hybrid DFT (HSE06) gives silica (SiO2) (space group P21/c, No. 14) a calculated band-gap energy of 7.5 eV. In the lab, SiO2 (quartz, P3121) shows a band gap of 9.0 eV (approximate).
DFT (r2SCAN) gives the S 2p core level of SiS2 (space group P21/c) (reference: 2H-TaS2, in space group 194) an electron binding energy with the valence band edge Ev taken as zero of 161.03 eV, a core-level shift (CLS) of 0.22 eV, an initial-state contribution to the binding energy shift of -0.92 eV and a core-level shift due to final-state effects of 1.14 eV.
DFT (r2SCAN) predicts that K3Cd2Cl2F5 (space group I4/mmm, No. 139) has an E(VB) − E(VB−1) of 0.23 eV.
DFT (r2SCAN) gives PuRhAsH (space group P4/nmm, No. 129) an electronic DOS at the Fermi energy of 0.53 per eV per atom.
r2SCAN with HSE06 band edges predicts that the point defect Ga_i in monoclinic gallium(III) sulfide (Δμ at the growth limit of lowest defect ΔHf) (remark: further charges may be stable) has a formation energy (charge -3, Fermi level at VBM) of 11.40 eV.
DFT (r2SCAN) predicts that Ga2GeO4 (space group Ama2, No. 40) has an elastic stiffness C11 of 106 GPa, an elastic stiffness C12 of 28.2 GPa, an elastic stiffness C13 of 39.2 GPa, an elastic stiffness C22 of 62.2 GPa, an elastic stiffness C23 of 23.5 GPa and an elastic stiffness C33 of 154 GPa.
r2SCAN+rVV10 gives YFe (space group R-3m) a total magnetic moment per atom of 0.8 μB per atom.
DFT (r2SCAN) predicts that tetragonal inverse spinel zinc germanate has an electron Fröhlich parameter αe of 1.17, an electron polaron binding energy of 87 meV, an electron polaron mass of 0.33 mₑ, an αh of 3.71, a binding energy of the hole polaron of 285 meV and a m_pol (holes) of 8.1 mₑ.
DFT (r2SCAN) predicts that LaYAu (space group P4/nmm, No. 129) has a partial DOS of La 5d states at EF per eV and La atom of 1.09, a partial DOS of La 4f states at EF per eV and La atom of 0.094, a partial DOS of Y 4d states at EF per eV and Y atom of 0.86 and a partial DOS of Au 5d states at EF per eV and Au atom of 0.057.
r2SCAN+U gives Mn5Sb(PO4)6 (space group P1) an electron effective mass for density of states calculations of 4.1 mₑ, an effective conduction band density of states (300 K) of 2.1e+20 cm^-3, an energy separation to the next conduction band of the same spin of 0.47 eV, an absolute energy difference between the majority- and minority-spin conduction band edges of 0.03 eV, a hole effective mass of 3.0 mₑ and a hole DOS mass mdh of 2.0 mₑ.
r2SCAN+U+rVV10 predicts that CuMnI4 (space group I-4, No. 82) has an electric field gradient Vzz at Cu of -4.64 ×10²¹ V/m², an electric field gradient asymmetry η at the copper nucleus of 0.00, a Cu quadrupolar coupling constant CQ (absolute value) of 24.7 MHz, a highest ν_NQR(Cu) of 12.3 MHz, an electric field gradient Vzz at Mn of 0.77 ×10²¹ V/m² and an electric field gradient asymmetry η at the manganese nucleus of 0.00.
DFT (r2SCAN) predicts that TiNbAuAl (space group Pmmm, No. 47) has an unscreened free-carrier plasma energy ħω_p of 3.44 eV, a lowest principal unscreened plasma frequency of 3.18 eV, a lowest plasmon energy of 17.48 eV, a localised surface plasmon Q factor (−ε1/ε2) for 633 nm light of 0.09, a solar absorptance of an opaque sample of 41 % and a T_vis of a 10 nm film of 29 %.
DFT (r2SCAN) gives rock-salt samarium monotelluride (space group Fm-3m, No. 225) (4f electrons not frozen in the core) an a of 6.532 Å. When it is measured, a = 6.594 Å (cubic).
DFT (r2SCAN) predicts that LiAg3TiSe4 (space group P-43m) has an enthalpy of formation of -0.7 eV/atom.
DFT (r2SCAN) predicts that a-ZrO2 with a crystalline AgPt metal gate, interfacial oxygen 7 nm⁻² (remark: a learned potential made the glass) has a work function of the metal surface exposed by separating the interface of 5.715 eV and a work of adhesion Wad for rigid separation of 2.226 J m-2.
DFT (r2SCAN) gives Y3Sc2Al3 (space group Immm) a mean net atomic charge of Y from Bader analysis of 1.30 e and a mean net atomic charge of Al from Bader analysis of -1.68 e.
DFT (r2SCAN) predicts that SrAlSiP3 (space group P21, No. 4) has an effective mass of electrons of 0.67 mₑ.
DFT (PBEsol) predicts that NiPdZn2As2 (space group P-4m2) (+1.5% uniaxial strain along [100], other dimensions held) has a min. optical phonon freq. at Γ (imag. as negative) of 66.20 cm-1.
r2SCAN+rVV10 gives a NbAs (001)/TiSi2 (001) (Fddd) stack a closest atomic contact across the interface of 2.50 Å.
r2SCAN+rVV10 predicts that Na2BeGeCl6 (space group R3, No. 146) has a formation energy relative to the convex hull of 44 meV atom⁻¹, a cohesive energy of 3.43 eV/atom and a crystal density of 2.32 g/cm^3.
DFT (r2SCAN) predicts that BaIr2GaSn (space group P4/nmm, No. 129) has an elastic stiffness C11 of 165 GPa, an elastic stiffness C12 of 71.8 GPa, an elastic stiffness C13 of 88.1 GPa, an elastic stiffness C33 of 143 GPa, an elastic stiffness C44 of 39.0 GPa and an elastic stiffness C66 of 41.5 GPa.
DFT (r2SCAN) predicts that HfPdGa (space group P-62c, No. 190) has a V/N of 17 Å³ per atom. When it is measured, the volume is 16.99 Å³/atom (293 K, diffraction).
r2SCAN+rVV10 gives C10H9CuN3O6PV (space group P-1, No. 2) a hole effective mass mh* at 22° to the [110] axis of 4.8 mₑ and a hole effective mass mh* at 8° to the [1−10] axis of 7.3 mₑ.
DFT (r2SCAN) gives beta-zirconium monosilicide a longest Zr bond length in the first coordination shell of 2.911 Å.